DFT results

I-42d AgAlS2(101) on I-42d AgGaS2(101) / r2SCAN+rVV10 / work of separation: 1.34 J/m² / shortest distance across: 2.25 Å / interface dipole: 0.46 eV
CrNb<sub>2</sub> (I4/mmm) / r2SCAN meta-GGA / absorption of a small sphere in water (400 to 700 nm): 9.5 μm²/μm³ / absorption of a small sphere in water (700 to 1350 nm): 3.9 μm²/μm³
BaSe<sub>3</sub> (barium triselenide) (P-42<sub>1</sub>m), +2.4% uniaxial strain parallel to [100] / LMBJ / calculated smallest direct gap: 1.555 eV [expt.: unstrained BaSe3 (P-421m): smallest direct gap = 1.7 eV (powder, optical absorption edge)]
NaNiF<sub>3</sub> (sodium nickel trifluoride) (Cmcm) / r2SCAN+U / nearest neighbours (Ni–F): 1.99 Å / nearest neighbours (Na–F): 2.26 Å
Pb<sub>6</sub>SiO<sub>8</sub> (F-43m) / HSE06 hybrid DFT / energy of formation: -1.49 eV per atom
ZnY<sub>6</sub>Te<sub>3</sub>Se<sub>2</sub> (C2/m) / r2SCAN+rVV10 / volume: 26.7 Å³ per atom
RhSbTe (Pmn2<sub>1</sub>) / GGA-PBEsol / energy of formation: -0.52 eV per atom
ZrAs<sub>2</sub>O<sub>7</sub> (zirconium pyroarsenate) (P2<sub>1</sub>/c), Va<sub>O</sub><sup>0</sup> defect, O-rich regime / r2SCAN meta-GGA / defect formation energy: 2.36 eV